Crystal & Space group & experiment & Method & Remark & Result \\
\hline
SrCe2ZnN4 & Cmcm, no. 63 & - & HSE06 hybrid DFT & - & calculated least direct gap 2.49 eV; calculated band gap with spin-orbit coupling 2.21 eV \\
NaCr2AmO8 & I-4m2, no. 119 & - & HSE06 hybrid DFT & - & calculated least direct gap 2.28 eV \\
Fr2KMnF6 & I4/mmm, no. 139 & - & HSE06 hybrid DFT & - & calculated least direct gap 3.61 eV; calculated band gap with spin-orbit coupling 3.58 eV \\
KPbFe2I8 & P1, no. 1 & - & HSE06 hybrid DFT & - & calculated least direct gap 1.85 eV; calculated band gap with spin-orbit coupling 1.66 eV \\
SrYAgS3 & P21/m & - & r2SCAN meta-GGA & - & calculated least direct gap 1.42 eV \\
ilmenite-type LN & - & LiNbO3 (R3c): smallest direct gap = 4.12 eV (optical absorption); LiNbO3 (trigonal, R3c): band gap = 4.0 eV & GW (G₀W₀@r2SCAN) & - & calculated least direct gap 6.03 eV; quasiparticle weight at valence top 0.76; quasiparticle weight at conduction bottom 0.79; calculated band gap with spin-orbit coupling 6.03 eV; calculated least direct gap with spin-orbit coupling 6.03 eV \\
Rb3NdBi2Se6 & C2/m, no. 12 & - & HSE06 hybrid DFT & 4f levels left out & calculated least direct gap 2.60 eV \\
K2LiMgCl5 & Cmc21 & - & HSE06 hybrid DFT & - & calculated least direct gap 6.31 eV; calculated band gap with spin-orbit coupling 6.31 eV \\